[DFT-r2SCAN] tetragonal Ga2BeS4 (space group #82): volume = 19 Å^3/atom
[DFT-r2SCAN] Al5C3N (space group P63/mmc): powder d_eff = 0.00 pm/V, maximum second-order NLO coefficient d for co-polarized fundamental and SH waves = 0.00 pm/V
[r2SCAN+rVV10] orthorhombic MoZn3O6 (space group #33): D_calc = 5.91 g/cm³, energy above the lowest-energy combination of other phases = 48 meV per atom, atomization energy per atom = 4.65 eV atom⁻¹
[r2SCAN+rVV10] tetragonal InMo8Na (space group #129): formation energy = 0.0 eV atom⁻¹
[r2SCAN with HSE06 band edges] monoclinic Ho3PrS6 (space group #11), Pr_Ho, Wyckoff position 2e (0.68, 0.25, 0.0), at the chemical potential limit most favorable to the defect: formation energy in the +2 charge state with the Fermi level at the valence band maximum = 0.52 eV, formation energy in the 0 charge state with the Fermi level at the valence band maximum = -0.02 eV
[DFT-r2SCAN] Li2ThBi2 (space group P-3m1), at 2 GPa: direction-averaged hole mass m_h (harmonic mean) = 0.287 m0
[DFT-PBEsol] trigonal Zn3HgCd2Se6 (space group #156): wavenumber of the lowest-lying optical phonon at the Brillouin zone centre (negative if imaginary) = 19.86 cm^-1
[DFT-r2SCAN] rhombohedral BeZn3S4 (space group #160): maximum Pockels coefficient r_max = 1.47 pm/V, largest product of the cubed refractive index and the Pockels coefficient = 18.2 pm/V, largest n³r divided by the dielectric constant along the field = 2.26 pm/V
[r2SCAN+rVV10] cubic Bi2Au (space group #205): 11 component of the elastic stiffness tensor in Voigt notation = 109 GPa, 12 component of the elastic stiffness tensor in Voigt notation = 57.6 GPa, 44 component of the elastic stiffness tensor in Voigt notation = 16.4 GPa
[DFT-r2SCAN] wurtzite-stannite CdCu2SiSe4, neutral V_Se, Se-rich growth conditions: energy of formation = 2.6 eV
[r2SCAN shifted to the HSE06 gap] tetragonal Ti3Bi2La2O12 (space group #139): direct optical absorption onset E_onset at 1 μm⁻¹ = 4.16 eV, calculated E_onset − E_g = 0.55 eV, direct optical absorption onset E_onset at 10 μm⁻¹ = 4.75 eV, direct optical absorption coefficient α at λ = 589 nm = 0.00 per μm, ideal solar conversion efficiency of a 0.5 micron thick PV cell without phonon-assisted absorption = 0.0 %
[DFT-r2SCAN] rhombohedral Sn5Pt2 (space group #166): bulk modulus = 89 GPa
[DFT-r2SCAN] orthorhombic ordered CoGa0.25Al0.75 (space group #47): ρλ product along the least favorable axis = 26.2 ×10⁻¹⁶ Ω m², spin polarisation of the current = 0.0 %
[DFT-r2SCAN] L12 Pt3Fe: volume-normalized absorption cross section of a small nanosphere in water (400–700 nm) = 8.8 μm²/μm³, volume-normalized absorption cross section of a small nanosphere in water (700–1350 nm) = 2.1 μm²/μm³
[DFT-r2SCAN] Sr2ScO3 (space group Immm): D_calc = 5.06 g/cm³, energy above the lowest-energy combination of other phases = 211 meV per atom, atomization energy per atom = 5.60 eV atom⁻¹, total DOS at the Fermi energy = 0.27 per eV per atom
[r2SCAN+rVV10] tetragonal RuLaSb2 (space group #129): calculated band gap E_g = 0.0 eV
[GW (G0W0@r2SCAN)] rhombohedral RhBO3 (space group #167): calculated band gap E_g = 2.8 eV
[r2SCAN and r2SCAN+rVV10] monoclinic TbKGeS4 (space group #4): clamped-ion dielectric permittivity ε(∞) = 4.57, ionic permittivity = 4.79, refractive index (RI) = 2.14, birefringence = 0.295, normal-incidence reflectivity from ε_∞ = 0.131, optical polarizability = 22.6 Å³ per formula unit
[DFT-r2SCAN] Pt2Tl2O7 pyrochlore: volume = 12 Å^3/atom
[r2SCAN with HSE06 band edges] Tm contact on AlGaAs2(001) (remark: this method failed a lab check: a barrier's change between two contacts on one III–V crystal; this method failed a lab check: a barrier's change between two nitrides or other such compounds on Si or Ge; 4f levels left out): Schottky barrier Φ_n = 0.36 eV, Schottky barrier Φ_p = 1.38 eV
[r2SCAN+rVV10 with HSE06 band edges] MgBr2 on PtO2 (remark: this method failed a lab check: barrier for holes): valence band offset of the bottom layer with respect to the top layer = -0.187 eV
[r2SCAN+rVV10] trigonal PdAg2Cs3Br9 (space group #164): interband part of Im ε(ω) at a photon energy of 3 eV = 0.73, interband part of Im ε(ω) at a photon energy of 5 eV = 1.3
[DFT-HSE06] tetragonal Ga3TlN4 (space group #121): calculated direct band gap = 1.50 eV, calculated E_g^SOC = 1.49 eV, D_calc = 7.73 g/cm³, energy above the lowest-energy combination of other phases = 308 meV per atom
[DFT-r2SCAN] Cs2AgF4 (space group I4/mmm): mean-field ordering temperature = 308 K, θ_CW = 308 K, magnon bandwidth = 387 meV; vs lab value: Cs2AgF4 (Cmce): Curie-Weiss temperature = 30 K (from the paramagnetic susceptibility)
[r2SCAN+U] triclinic TaMnCa2O6 (space group #2): energy above the hull (EAH) = 21 meV per atom, D_calc = 5.80 g/cm³, ΔH_f (incl. SOC) = -3.071 eV atom⁻¹; vs lab value: CaMn0.5Ta0.5O3 (alloy, orthorhombic perovskite, Pnma): density = 5.811 g/cm³ (X-ray density)
[DFT-r2SCAN] La2BiO5 (space group C2): rate of change of the band gap with pressure = 22.6 meV/GPa, calculated band gap volume deformation potential = -2.07 eV, calculated direct-gap volume deformation potential a_V = -3.10 eV, bulk modulus (K) = 91.6 GPa
[r2SCAN+rVV10 with HSE06 band edges] tetragonal SnCdAg2S4 (space group #121), Dy_Cd, at the chemical potential limit most favorable to the defect: formation energy in the +1 charge state with the Fermi level at the valence band maximum = 0.40 eV, formation energy in the 0 charge state with the Fermi level at the valence band maximum = 1.69 eV, formation energy in the -1 charge state with the Fermi level at the valence band maximum = 3.53 eV
[DFT-r2SCAN] Li2Y14SnSi15 (space group Pmm2): shear modulus G = 57 GPa, Young modulus = 137 GPa
[r2SCAN+rVV10 and r2SCAN] monoclinic Al2CaBa2As4 (space group #12): strongest IR peak position = 263 cm^-1, integrated intensity of the strongest infrared absorption band = 618 km/mol, ΣI_IR = 3187 km/mol, frequency of the highest polar LO mode = 388 cm^-1
[DFT-HSE06] hexagonal lanthanum phosphide (space group #194): calculated band gap E_g = 0.0 eV
[DFT-r2SCAN] rhombohedral Sn2Pd4MgLa (space group #166): shear modulus G = 34.2 GPa, Young modulus = 92.3 GPa, Poisson's ratio ν = 0.35, D_calc = 8.73 g/cm³, bulk modulus (K) = 98.7 GPa, elastic anisotropy index Aᵁ = 0.24
[DFT-r2SCAN] Ti3PtC (space group R-3c): Drude plasma energy ħΩ_p = 2.67 eV, Fermi velocity v_F (rms) = 3.60 ×10⁵ m/s, ρ_0λ product = 25.2 ×10⁻¹⁶ Ω m², smallest principal plasma frequency = 2.39 eV, plasma frequency along the direction where it is highest = 2.81 eV, ρλ product along the best axis = 23.3 ×10⁻¹⁶ Ω m²